Simulation summary

Experimentally, KCdCO3F (P-6m2) has an optical gap of 5.11 eV (powder, diffuse reflectance). With HSE06, we obtain for KCdCO3F [P-6c2] a computed widest gap near the Fermi level of 4.931 eV and a computed gap between filled and empty levels of 4.931 eV.
With r2SCAN+rVV10, we obtain for Cs2NbCl2F4 [C2/m] an electron mass (at 4° from a) of 6.5 m_e and an electron mass (along b) of 24 m_e.
Calculations on La6Mg23P [Fm-3m] with r2SCAN yield a highest phonon frequency of 296 cm-1, a mean phonon frequency of 167 cm-1, a Debye temperature of the mean phonon frequency of 320 K, a widest phonon gap of 7 cm-1, a zero point energy of 31.0 meV/atom and an isochoric specific heat at 298 K of 0.495 J/(g K).
With HSE06+D3, we obtain for CeB2O4Cl [P-1] a computed least direct gap of 4.58 eV, a density of 4.16 g/cm³ and an energy above competing phases of 24 meV/atom.
With r2SCAN, we obtain for BaSr2MgSi2O8 [P-3m1] a nearest neighbours (Si–O) of 1.60 Å, a nearest neighbours (Mg–O) of 2.08 Å, a nearest neighbours (Sr–O) of 2.38 Å and a nearest neighbours (Ba–O) of 2.81 Å.
Calculations on Y2ScZn [P4mm] with r2SCAN yield a states at the Fermi level of 0.88 per eV per atom.
With r2SCAN, we obtain for RhGaAl4 [I4_1/amd] a mean Bader basin volume (Rh) of 36.8 Å³, a mean Bader basin volume (Ga) of 30.4 Å³ and a mean Bader basin volume (Al) of 9.2 Å³.
Calculations on the PrRhIn2(130) surface [Cmcm] with r2SCAN yield a surface energy of 1.0 J/m².
Calculations on Ca2SnSe3 [P-3m1] with r2SCAN+rVV10 yield a nearest neighbours (Ca–Se) of 2.96 Å and a nearest neighbours (Sn–Se) of 3.02 Å.
With r2SCAN with HSE06 band edges, we obtain for Va_P in Cu3P4S3Br3 [Pnma] (site 4c at 0.35 0.25 0.56, in equilibrium with the phases into which the crystal would decompose) (remark: further charges may be stable) a formation energy with Fermi level at valence band top (charge -1) of 2.45 eV.
Calculations on La2Zn2SbAsO2 [P4mm] (at 600 K) with r2SCAN yield a median free path (heat carriers) of 9.4 nm, a median speed (heat carriers) of 2.2 km/s and a median lifetime (heat carriers) of 4.7 ps.
With r2SCAN with spin–orbit coupling, we obtain for Tl2Sr2US6 [C2/m] a valence spin splitting of 0.00 meV, a valence spin splitting coefficient α of 0.00 eV Å, a conduction spin splitting of 0.00 meV and a conduction spin splitting coefficient α of 0.00 eV Å.